Simulation summary

Q: What does DFT-HSE06 give for ordered PbSnTe0.5S0.5Se in Pm (remark: doubtful: the gap is so narrow that the bands may be inverted)?
A: The harmonic mean of the directional hole effective masses is 0.155 mₑ.

Task: estimate the TASK result for La2TaNbO8 in C2 (remark: doubtful).
Answer: harmonic mean of the directional hole effective masses 1.936 mₑ

Task: estimate the DFT-PBEsol result for ordered AlAs0.25Sb0.75 in Amm2.
Answer: harmonic mean of the directional hole effective masses 0.198 mₑ, modulus of rigidity (Hill average) 30.92 GPa, Young's modulus (Voigt–Reuss–Hill average) 78.58 GPa, ν_VRH 0.271 and Vickers hardness HV from an empirical formula 4.669 GPa

Q: What does TASK give for Sn2PtS6 in P-3m1?
A: The harmonic mean of the directional hole effective masses is 2.767 mₑ.

Task: estimate the WC result for Au2ZnSiS4 in I-42m (remark: doubtful: the gap is so narrow that the bands may be inverted).
Answer: harmonic mean of the directional hole effective masses 0.167 mₑ

Task: estimate the DFT-PBEsol result for Y2Se2Te in P-3m1.
Answer: harmonic mean of the directional hole effective masses 0.275 mₑ, modulus of rigidity (Hill average) 17.93 GPa, Young's modulus (Voigt–Reuss–Hill average) 48.79 GPa, stiffness matrix element C11 76.01 GPa and stiffness matrix element C12 53.17 GPa

Task: estimate the PBEsol+U result for NaUO3 in Pm-3m.
Answer: harmonic mean of the directional hole effective masses 0.705 mₑ and maximum local spin moment 1.076 Bohr magnetons
Experimentally, NaUO3 (Pnma) has an ordered moment of 0.2 μB (for U, roughly, at a low temperature, by neutron diffraction, on a powder).

Task: estimate the DFT-PBEsol result for RbLiO in F-43m (remark: doubtful).
Answer: harmonic mean of the directional hole effective masses 2.814 mₑ